La6RuRh2Pd in R3 / r2SCAN / volume: 30 Å³/atom
MgZnO2 in P4/mmm, at 10 GPa / PBEsol / volume: 9 Å³/atom
ZrSnS2Se2 in Pm, at 6 GPa / r2SCAN+D3(BJ) / volume: 22 Å³/atom
HfV3N4 in Pmm2 / r2SCAN / volume: 9 Å³/atom
C9H8N3O5SV in P21/m / r2SCAN+rVV10 / volume: 10 Å³/atom
fluorite-type nickel disilicide, +1.5% equibiaxial strain in (110) / HSE06 / volume: 13 Å³/atom; vs experiment: unstrained NiSi2 (Fm-3m): volume = 13.17 Å³/atom (diffraction)
WAlS4 in Cmmm / SevenNet-l3i5 (machine-learned potential) / volume: 19 Å³/atom
SmMgGa in P-62m / r2SCAN / volume: 23 Å³/atom; vs experiment: volume = 23.43 Å³/atom (diffraction)
Ru2AgCu3 in Amm2, -1.5% strain applied along the [001] axis / r2SCAN / volume: 13 Å³/atom
titanium orthosilicate in I41/a, +1.5% strain applied along the [110] axis / PBEsol / volume: 9 Å³/atom
RbCuGeF6 in P312 / PET-MAD-S 1.6 (machine-learned potential) / volume: 17 Å³/atom
C2ClNO in P-1 / HSE06+D3 / volume: 19 Å³/atom